Measurements on NaS (R-3m) find a volume of 26.23 Å³/atom (diffraction). beta-NaS (temperature: 300) was studied in self-consistent phonons (a learned potential corrected by PBEsol, on DFT's structure as the potential relaxed it when warm), where its SCPH static-limit frequency of the lowest superlattice phonon at 300 K with a potential corrected to the PBEsol level equals 35 cm⁻¹, its static ω_min of the cell-doubling modes (SCPH, 300 K, PBEsol-corrected potential) equals 35 cm⁻¹, its static frequency of the lowest zone-centre optic mode at 300 K from SCPH using a potential corrected to PBEsol equals 57 cm⁻¹, its anharmonicity metric σ_A (SCPH, T = 300 K, relaxed with an MLFF corrected to the PBEsol level) equals 0.32, its V_atom (300 K, SCPH, PBEsol-corrected machine-learned force field) equals 22.31 Å3/atom and its phonon free energy F_ph (300 K, SCPH, PBEsol-corrected machine-learning force field) equals -21.4 meV atom⁻¹.
AgCaCl₃ (space group R3̄c, No. 167) (temperature: 300) was studied in self-consistent phonons (a learned potential corrected by PBEsol, on DFT's structure as the potential relaxed it when warm), where its SCPH static-limit frequency of the lowest superlattice phonon at 300 K with a potential corrected to the PBEsol level equals -3 cm⁻¹, its static ω_min of the cell-doubling modes (SCPH, 300 K, PBEsol-corrected potential) equals -3 cm⁻¹, its static frequency of the lowest zone-centre optic mode at 300 K from SCPH using a potential corrected to PBEsol equals 4 cm⁻¹, its anharmonicity metric σ_A (SCPH, T = 300 K, relaxed with an MLFF corrected to the PBEsol level) equals 0.48, its V_atom (300 K, SCPH, PBEsol-corrected machine-learned force field) equals 25.75 Å3/atom and its phonon free energy F_ph (300 K, SCPH, PBEsol-corrected machine-learning force field) equals -57.1 meV atom⁻¹.
IrPS (space group Pmn21) (temperature: 300) was studied in self-consistent phonons (a learned potential corrected by PBEsol, on DFT's structure as the potential relaxed it when warm), where its SCPH static-limit frequency of the lowest superlattice phonon at 300 K with a potential corrected to the PBEsol level equals 68 cm⁻¹, its static ω_min of the cell-doubling modes (SCPH, 300 K, PBEsol-corrected potential) equals 86 cm⁻¹, its static frequency of the lowest zone-centre optic mode at 300 K from SCPH using a potential corrected to PBEsol equals 129 cm⁻¹, its anharmonicity measure σ at 300 K (SCPH, PBEsol-corrected potential) equals 0.13, its V_atom (300 K, SCPH, PBEsol-corrected machine-learned force field) equals 15.47 Å3/atom and its phonon free energy F_ph (300 K, SCPH, PBEsol-corrected machine-learning force field) equals 28.3 meV atom⁻¹.